Computed values

We ran r2SCAN meta-GGA on BaPt2Si2 [C2/c] and found that its plasma frequency is 2.79 eV, its v_F,rms is 4.60 ×10⁵ m/s, its interconnect figure of merit ρλ is 30.5 ×10⁻¹⁶ Ω m², its minimum plasma frequency is 2.37 eV, its maximum plasma frequency is 3.03 eV and its ρλ along the most favorable axis is 26.7 ×10⁻¹⁶ Ω m².
We ran r2SCAN meta-GGA on KAuSn3 [I4mm] and found that its wavelength of the reflectance dip is 600 nm and its reflectance at the dip minimum is 47 %.
We ran r2SCAN meta-GGA on As4SiS8 [F-43m] (at a pressure of 4.5 GPa) and found that its strong-absorption onset (α = 10 μm⁻¹) is 2.111 eV, its reflectivity at 589 nm is 41.92 %, its refractive index at a wavelength of 589 nm is 4.627, its extinction coefficient at 589 nm is 0.447, its refractive index at a wavelength of 193 nm is 1.639 and its extinction coefficient at 193 nm is 2.228.
When SrAgBi [P63/mmc] is calculated with r²SCAN+rVV10, the net magnetization is 0.00 μB/atom.
We ran r²SCAN+U on MnFe3In3GaO12 [P63/mmc] and found that its atomic volume is 11.4 Å^3/atom.
We ran GGA-PBEsol on Zr6WSb2 [P-62m] (remark: without LO-TO splitting) and found that its ω_max(Γ) is 213 cm-1.
When a hydrogen interstitial defect in ZnGaON [Pca21] (growth conditions giving the lowest defect formation energy) is calculated with r²SCAN with HSE06 band edges, the formation energy for E_F in the middle of the band gap is 1.08 eV.
We ran r²SCAN+D4 on monoclinic ZrO2 and found that its atomic volume is 11.7 Å^3/atom. Measurements on it find a volume of 11.73 Å³/atom (298 K, diffraction).